Simulation summary

Within r2SCAN, thortveitite (Sc2Si2O7) (no spin) is found to have a mean atomic volume of 11.5 Å^3/atom. As measured, Sc2Si2O7 (C2/m) has a volume of 11.47 Å³/atom (diffraction).
Within r²SCAN+rVV10, Cs2CdNp3S8 in Cm is found to have a mean atomic volume of 33.1 Å^3/atom.
HfVAl2 in P4/mmm was studied in LDA, where its mean atomic volume equals 15.5 Å^3/atom.
KGaSiS4 in C2 was studied in HSE06, where its mean atomic volume equals 26.1 Å^3/atom.
Within r2SCAN, Ag3Si2 in R-3m is found to have a mean atomic volume of 16.4 Å^3/atom.
MgScRhSn in F-43m was studied in HISS, where its mean atomic volume equals 18.4 Å^3/atom.
TaRuNi4 in F-43m was studied in HISS (remark: doubtful), where its mean atomic volume equals 12.2 Å^3/atom.
IrPTe in Pbca was studied in HSEsol, where its mean atomic volume equals 18.2 Å^3/atom.
Within AM05, MgFeF6 in R-3 (remark: doubtful) is found to have a mean atomic volume of 11.6 Å^3/atom.
Within r2SCAN, La2InGa3 in Fmmm is found to have a mean atomic volume of 25.4 Å^3/atom.
BaGe2P2 in P4_2mc was studied in r2SCAN, where its mean atomic volume equals 25.1 Å^3/atom. In the lab, it shows a volume of 24.66 Å³/atom (diffraction).
A random alloy of LaSc0.25Rh0.75O3 in Pnma was studied in r2SCAN, where its mean atomic volume equals 12.7 Å^3/atom.
Pd2Au5In4 in P2/m was studied in r2SCAN, where its mean atomic volume equals 18.7 Å^3/atom.
Within r²SCAN+D3(BJ), GaAlO3 in R3m (at 2 GPa) is found to have a mean atomic volume of 9.6 Å^3/atom.
Cr3Ir7 in C2/m was studied in MACE-MPA-0 (machine-learned potential), where its mean atomic volume equals 13.9 Å^3/atom.
Within PBEsol+U, DyIrSi3 in I4mm is found to have a mean atomic volume of 16.8 Å^3/atom.
Li2PdO2 in Immm was studied in HSE06+D3, where its mean atomic volume equals 9.8 Å^3/atom. In the lab, it shows a volume of 10.41 Å³/atom (diffraction).
Within PBEsol, MgCd4Se5 in R3m (-1.2% biaxial strain in the (0001) plane) is found to have a mean atomic volume of 27.4 Å^3/atom.
Within r²SCAN+U, Tl2AgPu3O12 in R-3m is found to have a mean atomic volume of 16.3 Å^3/atom.
Within Stillinger-Weber (force field), Zn8Se3Te5 in P3m1 is found to have a mean atomic volume of 26.3 Å^3/atom.
Within r2SCAN, Ba2AgIn3Ge4 in P-4m2 is found to have a mean atomic volume of 25.9 Å^3/atom.
Within r²SCAN+U+rVV10, K3AgMn2Br9 in P-3m1 is found to have a mean atomic volume of 29.7 Å^3/atom.
ZrGa2 in Cmmm was studied in r2SCAN, where its mean atomic volume equals 17.7 Å^3/atom. In the lab, it shows a volume of 17.69 Å³/atom (diffraction).
BAl3N2As2 in Cm was studied in r2SCAN, where its mean atomic volume equals 13.9 Å^3/atom.
TaMoIr2 in I-4m2 was studied in MACE-MPA-0 (machine-learned potential), where its mean atomic volume equals 15.6 Å^3/atom.
Within r2SCAN, LaYSi in I4/mmm is found to have a mean atomic volume of 28.3 Å^3/atom.
Within r2SCAN, CsAuCdSe2 in Cmme (+0.75% biaxial strain in the (001) plane) is found to have a mean atomic volume of 31.7 Å^3/atom.
Y8NSe4S3 in R-3m was studied in r2SCAN, where its mean atomic volume equals 21.8 Å^3/atom.
Within PBEsol+D3, Cs2PbCl5Br in I4mm is found to have a mean atomic volume of 31.5 Å^3/atom.
Sr2ZnMoN4 in Pmmn was studied in r2SCAN, where its mean atomic volume equals 15.7 Å^3/atom.
Within r²SCAN+rVV10, laitakarite (Bi4Se3) in R-3m is found to have a mean atomic volume of 30.7 Å^3/atom. Experiment gives Bi4Se3 (R-3m) a volume of 30.08 Å³/atom (diffraction).
ilmenite LiNbO3 was studied in HSE06, where its mean atomic volume equals 11.2 Å^3/atom. Experiment gives LiNbO3 (R-3) a volume of 11.26 Å³/atom (diffraction).